## V2MoTe6 [C2/m]
r2SCAN+rVV10 results
atomic volume: 25.3 Å^3/atom

## Au1 I4 Sb1 [#15]
r2SCAN+rVV10 results
atomic volume: 45.4 Å^3/atom

## HfZrCN [R3m]
HSE06 hybrid DFT results
atomic volume: 12.2 Å^3/atom

## F1 In1 Nb4 O5 [#123]
r2SCAN meta-GGA results
atomic volume: 13.4 Å^3/atom

## Ba2Cu3Si5 (barium copper silicide) [#72]
r2SCAN meta-GGA results
atomic volume: 19.0 Å^3/atom

## β-uranyl oxide
RPBE results
remark: it relaxed far from the starting structure
atomic volume: 17.9 Å^3/atom
lab value: UO3 (Pm-3m): volume 17.82 Å³/atom (diffraction)

## BiAlSe3 (bismuth aluminum selenide) [#160]
r2SCAN+D3(BJ) results
atomic volume: 24.8 Å^3/atom

## Hf2TaVS8 [P3m1]
r2SCAN+rVV10 results
atomic volume: 20.4 Å^3/atom

## SrCu2Te2 [P-3m1]
r2SCAN+rVV10 results
atomic volume: 25.1 Å^3/atom

## Hf2Se3 [R-3]
r2SCAN meta-GGA results
atomic volume: 22.8 Å^3/atom

## Si15AsF64 [P-43m]
rev-vdW-DF2 results
atomic volume: 16.2 Å^3/atom

## ScTi2 [Cmcm]
r2SCAN meta-GGA results
atomic volume: 19.8 Å^3/atom

## Cs2NiFeO4 (cesium nickel iron oxide) [#148]
r2SCAN+U results
atomic volume: 18.2 Å^3/atom

## NaMn2PtAs (sodium manganese platinum arsenide) [#129]
r2SCAN meta-GGA results
atomic volume: 18.0 Å^3/atom

## zinc-blende ZnO, (110)-plane biaxial strain: +1.6%
Tersoff (force field) results
atomic volume: 12.0 Å^3/atom
lab value: unstrained ZnO (P63mc): volume 11.90 Å³/atom (298 K, diffraction)

## C4 N1 V4 W1 [#166]
SevenNet-0 (machine-learned potential) results
atomic volume: 9.3 Å^3/atom

## Ru3Co2Si5 (ruthenium cobalt silicide) [#166]
r2SCAN meta-GGA results
atomic volume: 11.8 Å^3/atom

## iridium ditelluride [#5]
r2SCAN+rVV10 results
atomic volume: 24.4 Å^3/atom
lab value: volume 23.77 Å³/atom (100 K, diffraction)

## lithium aluminum diselenide [#122]
r2SCAN+D4 results
atomic volume: 22.9 Å^3/atom

## GeSi12C [R3m], +1% biaxial strain in the (0001) plane
DFT (PBEsol) results
atomic volume: 19.1 Å^3/atom

## L12 CrNi3
HSE06 hybrid DFT results
remark: doubtful
atomic volume: 11.6 Å^3/atom

## Rb4PbP2 (rubidium lead phosphide) [#166]
HISS results
atomic volume: 42.0 Å^3/atom

## LaYPtGe [Amm2]
HSE06 hybrid DFT results
atomic volume: 24.7 Å^3/atom

## CoNiP (cobalt nickel phosphide) [#129]
HSE06 hybrid DFT results
atomic volume: 10.8 Å^3/atom